Calculations on AgGe₂LaZn (No. 119) with r2SCAN yield a ρλ along the worst axis of 20.7 ×10⁻¹⁶ Ω m².
With HSE06 with spin-orbit coupling, we obtain for pyrochlore Y2Hf2O7 (Fd-3m) a calculated bandgap energy of 4.72 eV.
With r2SCAN, we obtain for ordered Ga₀.₇₅Al₀.₂₅ (No. 44) a lightness (L*) of 98, a CIE a* of 0.00, a CIE b* of 0.00 and a C* (CIELAB color) of 0.00.
Calculations on Cu7As (Fm-3m) with r2SCAN yield a Cu 3d partial density of states at the Fermi level per eV per Cu atom of 0.086, an As 4s partial density of states at the Fermi level per eV per As atom of 0.11 and an As 4p partial density of states at the Fermi level per eV per As atom of 0.35.
With r2SCAN, we obtain for CoFeS₈Ti₄ (No. 2) a stiffness coefficient c45 of -12.7 GPa, a stiffness coefficient c46 of -2.5 GPa and a stiffness coefficient c56 of 0.7 GPa.
Calculations on rutile-type O₂Zr with r2SCAN shifted to the HSE06 gap yield a direct optical absorption onset E_onset at 1 μm⁻¹ of 5.93 eV, a calculated excess of the optical onset over the energy gap of 0.72 eV, a direct optical absorption onset E_onset at 10 μm⁻¹ of 6.09 eV, a direct absorption coefficient at 589 nm of 0.00 per μm and an ideal solar cell efficiency for a 0.5 μm thick absorber with direct absorption only of 0.0 %.
With r2SCAN, we obtain for Zr incorporated on the Y sublattice neighboring an O-site vacancy in cubic O₃Y₂ a binding energy Eb for Zr_Y⁺ + V_O²⁺ ⇌ (Zr_Y–V_O)³⁺ (> 0 is attractive) of -0.47 eV, a binding energy Eb for Zr_Y⁺ + V_O⁺ ⇌ (Zr_Y–V_O)²⁺ (> 0 is attractive) of -0.28 eV, a binding energy Eb for Zr_Y⁺ + V_O⁰ ⇌ (Zr_Y–V_O)⁺ (> 0 is attractive) of 0.18 eV, a binding energy Eb for Zr_Y⁰ + V_O⁰ ⇌ (Zr_Y–V_O)⁰ (> 0 is attractive) of 0.37 eV, a binding energy Eb for Zr_Y⁻ + V_O⁰ ⇌ (Zr_Y–V_O)⁻ (> 0 is attractive) of 0.41 eV and a binding energy Eb for Zr_Y⁻ + V_O⁻ ⇌ (Zr_Y–V_O)²⁻ (> 0 is attractive) of 0.18 eV.
Calculations on AuTh (No. 63) with r2SCAN yield a thorium electric field gradient (Vzz) of 10.5 ×10²¹ V/m², a magnitude of CQ(Th) of 793 MHz and a highest ν_NQR(Th) of 236 MHz.
With r2SCAN, we obtain for CaZn₂Si₂O₇·H₂O (No. 41) a c-axis hole effective mass of 3.9 m_0, a hole effective mass along b of 4.4 m_0 and a mh* along a of 7.4 m_0.
With r2SCAN+rVV10, we obtain for Sc₃SnTe₂ (No. 12) a number of 5s electrons per tellurium atom in filled states of 1.7, an occupied Te 5s band centre relative to EF of -12.66 eV, a number of 5p electrons per tellurium atom in filled states of 4.7 and an occupied Te 5p band centre relative to EF of -4.32 eV.
Calculations on cadmium selenide (0001̄) covered by osmium with r2SCAN yield an interfacial energy of 1.75 J/m^2.
With r2SCAN, we obtain for α-As2Te3 (C2/m) an enthalpy of formation of 0.00 eV atom⁻¹. In experiments on As2Te3 (C2/m), the formation enthalpy is -38 kJ/mol, or -0.0788 eV/atom.
With HSE06, we obtain for a Ca-site vacancy neighboring H in an interstitial position in CaF₂ (No. 225) (remark: v_Ca–H_i(-3) may not be converged) a binding energy Eb for V_Ca²⁻ + Hᵢ⁻ ⇌ (V_Ca–Hᵢ)³⁻ (> 0 is attractive) of -0.77 eV.
With r2SCAN + SOC, we obtain for hole-type charge carriers in CdClHO (No. 186) a highest power factor normalised by the relaxation time at 300 K of 45 ×10¹⁰ W/(m K² s), a highest power factor normalised by the relaxation time at 600 K of 65 ×10¹⁰ W/(m K² s) and a highest power factor normalised by the relaxation time at 900 K of 70 ×10¹⁰ W/(m K² s).
Calculations on BiMgZn (No. 12) with r2SCAN+rVV10 yield an average Bader volume per Mg atom of 7.6 Å^3, an average Bader volume per Zn atom of 23.5 Å^3 and an average Bader volume per Bi atom of 43.4 Å^3.
Calculations on HfMnB4 (Pbam) with r2SCAN yield a V/N of 8.8 Å³ per atom.
Calculations on INaO₆Sr₂ (No. 14) with r2SCAN (remark: without LO-TO splitting) yield a maximum zone-center phonon frequency (no LO-TO splitting) of 720 cm-1. Measurements on it find a highest zone-centre phonon of 722 cm⁻¹ (powder, Raman).
Calculations on Lu₂O₇Ti₂ (No. 12) (+3% uniaxial strain along [001]) with mBEEF yield a calculated bandgap energy of 4.19 eV.
Calculations on C incorporated on the As sublattice in ordered InAs₀.₅P₀.₅ (No. 115) (in the growth that favours it most) with r2SCAN+rVV10 with HSE06 band edges yield a midgap formation energy of 2.52 eV.
Calculations on Co₂Fe₃Ir (No. 65) with r2SCAN yield a density of states at the Fermi level of 0.56 per eV per atom.
With LDA, we obtain for cubic BaZrO3 (Pm-3m) a me* of 0.47 m_0.
Calculations on CoMoTi₄ (No. 156) with r2SCAN yield a maximum atomic magnetic moment μ_max of 1.17 μB, a magnetisation μ0M of 0.26 T and an abs(P(EF)) of 35 %.
With r2SCAN, we obtain for AuGaO₂ (No. 166) (at 600 K) a phonon frequency below which 50% of the heat is carried of 79 cm-1 and a phonon frequency below which 90% of the heat is carried of 249 cm-1.
With r2SCAN+rVV10, we obtain for RbHoSe₂(101̄4) with a niobium pentoxide (100) overlayer an ideal work of separation (W_sep) of 0.69 J/m^2, a shortest interatomic distance across the interface of 2.27 angstrom and an interface dipole barrier of 0.43 eV.